DFT results

[r²SCAN] HfCu6Zn5 [Cmmm]: mean Bader basin volume (Hf) = 13.5 Å³, mean Bader basin volume (Cu) = 13.5 Å³, mean Bader basin volume (Zn) = 12.8 Å³
[r2SCAN+rVV10] Cs6AuH4 [Cmcm, no. 63]: mean Bader basin volume (Cs) = 43.2 Å³, mean Bader basin volume (Au) = 49.6 Å³, mean Bader basin volume (H) = 19.5 Å³
[HSE06] Mg5Zn5Te6Se4 [P-4m2]: calculated band gap = 2.18 eV
[HSE06] kesterite-type Cu2ZnGeS4: calculated band gap = 2.00 eV; vs observed: band gap 2.11 eV (10 K, optical transmission)
[r2SCAN shifted to the HSE06 gap] CaAlNpO6 [P-31c]: refractive index at long wavelengths = 2.07, electronic permittivity = 4.30, refractive index at 589 nm = 2.16, birefringence at long wavelengths = 0.175, birefringence at 589 nm = 0.197, Abbe number = 15
[r²SCAN] VRh6Ir2 [C2/m]: field gradient Vzz (V) = 1.59 ×10²¹ V/m², field gradient's asymmetry (V) = 0.30, quadrupole coupling size (V) = 1.99 MHz, highest NQR line (V) = 0.423 MHz
[r²SCAN] diamond (C), +1.2% [111] uniaxial strain: lattice constant a = 3.576 Å, density = 3.489 g/cm³, mean distance to the nearest neighbour = 1.544 Å, shortest distance from C to its first shell of neighbours = 1.544 Å, longest distance from C to its first shell of neighbours = 1.561 Å, mean transverse strain = -0.053 %; vs observed: C (diamond, Fd-3m): a = 3.567 Å (298 K, recovered after high-pressure laser heating, powder XRD); unstrained C (diamond, Fd-3m): density 3.51 g/cm³ (type IIa)
[r²SCAN] Rb2KWO3F3 [Fmm2, no. 42]: hole mass (along a) = 4.0 m_e, hole mass (along c) = 4.3 m_e
[r²SCAN] V4Mo [R-3m]: resistivity times mean free path along worst axis = 9.46 ×10⁻¹⁶ Ω m²
[r²SCAN] Mg3RhSn2 [Immm, no. 71]: mean Bader basin volume (Mg) = 6.7 Å³, mean Bader basin volume (Rh) = 28.3 Å³, mean Bader basin volume (Sn) = 37.7 Å³
[r²SCAN] K2TlZn2F7 [I4/mmm, no. 139]: electrons per atom (filled shells, Zn 3d) = 10, band centre from the valence band top (filled shells, Zn 3d) = -3.72 eV, electrons per atom (filled shells, F 2p) = 5.8, band centre from the valence band top (filled shells, F 2p) = -2.89 eV
[r²SCAN] TiNbMnRh [P4mm]: unscreened plasma energy of free electrons = 3.26 eV, least unscreened plasma energy over polarisations = 1.13 eV, lowest plasmon = 11.83 eV, plasmonic quality −ε1/ε2 at 633 nm = 0.07, sunlight absorbed by an opaque piece = 38 %, daylight through a 10 nm film = 18 %